r2SCAN+U run on H1 Mn1 O3 P1 (P2₁/c, #14) finished: critical temperature for antiferromagnetic order = 16 K, magnetic transition temperature from mean-field theory (MFT) = 24 K, Curie-Weiss temperature θCW = -14 K, magnon bandwidth = 3.6 meV, fastest spin-wave speed = 1.0 km/s, slowest magnon speed = 0.58 km/s
r2SCAN with HSE06 band edges run on Ca1 Mg1 Se2 (R-3m, #166), La_Ca defect (remark: further charges may be stable) finished: number of unpaired electrons per defect of charge +1 = 0.00, number of unpaired electrons per defect of charge 0 = 1
r2SCAN+rVV10 run on Ce3 Cs4 S8 Y1 (R-3m, #166) finished: energy above the convex hull = 7 meV atom⁻¹, cohesive energy = 4.96 eV/atom, ρ = 4.37 g/cm³
r2SCAN+rVV10 run on Ba1 Bi2 Sn6 (C2/m, #12) finished: bulk elastic modulus = 34 GPa
DFT-r2SCAN run on Ag1 Dy1 Si1 (P-62m, #189) finished: ρλ along the worst axis = 123 ×10⁻¹⁶ Ω m²
DFT-HSE06 run on AgZn3F8 (Cm) finished: calculated Eg^dir = 2.55 eV
DFT-r2SCAN run on Al1 Ir2 Zn1 (P4/mmm, #123) finished: TCR at 300 K = 0.36 % per K, resistivity ρ at T = 77 K = 0.48 μΩ cm, lowest 8 nm nanowire resistivity among the three axes at 300 K = 12 μΩ cm, current-weighted carrier mean free path ℓ (300 K) = 40 nm, Drude momentum relaxation time at 300 K = 36 fs, electronic thermal conductivity from the Wiedemann–Franz law at 300 K = 250 W/(m·K)
r2SCAN+rVV10 run on Ba1 Ir1 Si1 (P4/nmm, #129) finished: energy above the convex hull = 0.0 meV atom⁻¹, ρ = 7.18 g/cm³
DFT-r2SCAN run on Sc1 Se3 Y1 (Fddd, #70) finished: r2SCAN-calculated ε_inf = 7.57
DFT-HSE06 run on As1 Bi1 Ca2 O6 (Cmc2₁, #36) finished: unit-cell parameter a = 8.912 Å, lattice parameter b = 12.09 Å, cell length c = 5.534 Å; vs experimental value: a = 8.885, b = 11.972, c = 5.545 Å (diffraction, on the paper's own axes)
MACE-MPA-0 (machine-learned potential) run on CsTaTeO6 (P312) (remark: without LO-TO splitting) finished: highest-frequency Γ mode without LO–TO splitting = 699 1/cm
r2SCAN+rVV10 run on Cl7 Ta3 Te1 (P-3m1, #164) finished: energy above the convex hull = 0.0 meV atom⁻¹, cohesive energy = 4.79 eV/atom, ρ = 5.91 g/cm³, formation energy with SOC = -1.450 eV/atom
DFT (LDA) run on ScAuGe (F-43m) finished: calculated lowest direct band-gap energy E_dir = 1.051 eV
DFT-r2SCAN run on amorphous Be₂Tm₂O₅/GaN stack (remark: a learned potential made the glass) finished: density of the dielectric = 7.142 g/cm³, insulator's high-frequency relative permittivity ε∞ = 3.441
DFT-r2SCAN run on Ir1 V9 (C2/m, #12) finished: mean atoms-in-molecules (AIM) basin volume for V = 12.2 Å^3, mean atoms-in-molecules (AIM) basin volume for Ir = 22.5 Å^3
r2SCAN+rVV10 with HSE06 band edges run on orthorhombic Ca₂Ge(100) covered by orthorhombic SrCO₃(100) finished: barrier height for holes going from SrCO₃ to Ca₂Ge = -5.41 eV, barrier height for electrons going from Ca₂Ge to SrCO₃ = 0.301 eV
DFT-r2SCAN run on Ga4 Ti2 Tm1 (I4/mmm, #139) (remark: metallic, and in good metals electrons carry most of the heat) finished: B/G = 1.63, longitudinal elastic wave velocity (vl) = 5.07 km/s, shear sound velocity = 2.95 km/s, vm = 3.27 km/s, Debye temperature = 376 K, lower limit of lattice thermal conductivity = 0.91 W/(m·K)
r2SCAN+rVV10 run on melt-quenched amorphous Se-Ge-Sb-Te (25 at.% Ge, 14 at.% Sb and 6 at.% Te, balance Se) (remark: a learned potential made the glass; this method failed its lab check; its conductivities tend to be low) finished: κAF(300 K) = 0.156 W/(m·K), thermal diffusivity coefficient at 300 K = 0.118 mm²/s
r2SCAN+rVV10 run on Br6 Cs1 Li1 Pt1 (P312, #149) finished: in-plane (ab) hole effective mass = 7.4 m₀, c-axis hole effective mass = 12 m₀
r2SCAN+rVV10 run on LiHgI3 (Cmc21) finished: static k value = 10.7
r2SCAN+rVV10 run on PbYO (R-3m), no spin finished: formation energy from the elements = -2.20 eV/atom
DFT-r2SCAN run on C1 Re2 Ta1 (I4/mmm, #139) finished: ρ = 17.79 g/cm³, energy above the convex hull of competing phases = 125 meV atom⁻¹, cohesive energy = 7.92 eV/atom, D(EF) = 0.51 per eV per atom
DFT-r2SCAN run on ordered Hf₀.₅Ti₀.₅Cr₂ (F-43m, #216) finished: ε″ (interband, 0.5 eV) = 28, ε″ (interband, 0.75 eV) = 46, ε″ (interband, 1 eV) = 46, ε″ (interband, 1.25 eV) = 44, ε″ (interband, 1.5 eV) = 50, ε″ (interband, 2 eV) = 42
r2SCAN+rVV10 run on Nb1 Ru1 Te1 (R-3m, #166) finished: elastic constant C11 = 182 GPa, elastic constant C12 = 59.6 GPa, elastic constant C13 = 27.4 GPa, elastic constant C33 = 46.5 GPa, elastic constant C44 = 11.9 GPa, elastic constant C14 = 5.4 GPa